HSE06 predicts that RaOs2F12 [P-1] has a theoretical least direct gap of 3.70 eV.
HSE06 predicts that Ca₃Si₄P₆ [#11] has a theoretical least direct gap of 1.04 eV and a theoretical band gap with spin-orbit coupling of 0.89 eV.
HSE06 gives BaMgGeS4 [Fdd2] a theoretical least direct gap of 3.88 eV and a theoretical band gap with spin-orbit coupling of 3.84 eV.
GW (G₀W₀@r2SCAN) gives Mg6GeO8 [Fm-3m] a theoretical least direct gap of 7.56 eV, a quasiparticle weight at valence top of 0.81, a quasiparticle weight at conduction bottom of 0.86, a theoretical band gap with spin-orbit coupling of 7.54 eV and a theoretical least direct gap with spin-orbit coupling of 7.54 eV.
HSE06 gives Li2FeCl4 [Imma] a theoretical least direct gap of 3.98 eV.
HSE06 gives magnesium thioaluminate (MgAl₂S₄) [#63] a theoretical least direct gap of 4.10 eV. In the lab, MgAl2S4 (Pnma) shows an optical gap of 4.33 eV (at 13 K, by optical absorption, on a single crystal).
HSE06 gives Ag₂TeS [#1] a theoretical least direct gap of 1.21 eV, a theoretical band gap with spin-orbit coupling of 1.01 eV and a theoretical least direct gap with spin-orbit coupling of 1.15 eV.
HSE06 gives KCaFeBr₅ [#15] a theoretical least direct gap of 3.64 eV.